Computed values

Pd$_2$Se(310) surface (space group C2/c) (terminated by PdSe over Pd) was studied in DFT (r2SCAN), where its surface energy equals 0.48 J/m2.
Within DFT (PBEsol), Cs$_2$MgSi (space group Cmcm) (remark: without LO-TO splitting) is found to have a top optical phonon of 372 cm-1.
BaAg2Se2 (space group Pnma) was studied in r2SCAN+rVV10, where its mean on site force constant (Ag) equals 55 N/m, its mean on site force constant (Ba) equals 53 N/m and its mean on site force constant (Se) equals 86 N/m.
Au(SeO$_3$)Cl (space group P$\bar{1}$) was studied in r2SCAN+rVV10, where its bulk modulus equals 26 GPa.
Ca$_2$MgIn$_2$ (space group P4/mbm) was studied in DFT (r2SCAN), where its interband ε2 (0.5 eV) equals 64, its interband ε2 (0.75 eV) equals 42, its interband ε2 (1 eV) equals 32, its interband ε2 (1.25 eV) equals 20, its interband ε2 (1.5 eV) equals 15 and its interband ε2 (2 eV) equals 6.4.
Ba$_2$ZnS$_3$ (space group Pnma) (ε$_{biax}$ = +0.8% in the (001) plane) was studied in GW (G0W0 from r2SCAN), where its calculated smallest direct gap equals 3.252 eV. As measured, unstrained Ba2ZnS3 (Pnma) has a band gap of 3.18 eV (powder, optical absorption spectrum).
Gd$_2$CBr (space group P6$_3$/mmc) was studied in DFT (r2SCAN), where its elastic constant (C11) equals 143 GPa, its elastic constant (C12) equals 38.6 GPa, its elastic constant (C13) equals 39.5 GPa, its elastic constant (C33) equals 124 GPa and its elastic constant (C44) equals 41.2 GPa.
Within r2SCAN+rVV10, RbPaCl$_5$ (space group C2/c) is found to have an energy above hull of 59 meV/atom, a cohesive energy of 4.32 eV/atom, a density of 3.73 g/cm³ and a formation energy with spin-orbit coupling of -2.280 eV/atom.
N on S's site in Ag3Cu3P2S8 (space group P1) (site 1a at 0.4 0.5 0.78, in the growth that favours it most) was studied in r2SCAN with HSE06 band edges, where its formation energy with Fermi level at valence band top (charge 0) equals 2.70 eV and its formation energy with Fermi level at valence band top (charge -1) equals 2.83 eV.
Within an independent-particle absorption spectrum (r2SCAN, shifted to HSE06's gap), LaCrOSe$_2$ (space group Pnma) is found to have a long-wave birefringence by independent particles of 0.392, a spread of the onset of absorption between polarisations of 0.25 eV, a long-wave refractive index by independent particles of 2.97, an electronic permittivity by independent particles of 8.82, a limiting solar efficiency of a film 50 nm thick of 13.7 % and a calculated height of the onset of absorption above the band gap of 0.48 eV.
Zn(BH$_4$)$_2$ (space group I4$_1$22) was studied in r2SCAN shifted to the HSE06 gap, where its refractive index at long wavelengths equals 1.46, its electronic permittivity equals 2.14, its refractive index at 589 nm equals 1.48, its birefringence at long wavelengths equals 0.026, its birefringence at 589 nm equals 0.029 and its Abbe number equals 44.
CrUSe$_4$ (space group P2/m) was studied in r2SCAN+rVV10, where its electron mass (along b) equals 2.5 m_e and its electron mass (along a) equals 6.8 m_e.
monoclinic zirconium dioxide (space group P2$_1$/c) (calculated at 300 K) was studied in DFT (r2SCAN), where its frequency below which heat is carried (50%) equals 99 cm-1 and its frequency below which heat is carried (90%) equals 282 cm-1.
LiCuPtO$_4$ (space group Imma) was studied in r2SCAN+U, where its site moments (Cu) equals 0.46 μB and its site moments (Pt) equals -0.19 μB.
Gd$_3$N$_2$S (space group P$\bar{3}$m1) was studied in DFT (r2SCAN), where its magnetisation equals 0.79 T and its spin polarisation at Fermi level equals -2 %.
BAl$_3$P$_4$ (space group Amm2) was studied in DFT (r2SCAN), where its calculated band gap equals 1.27 eV.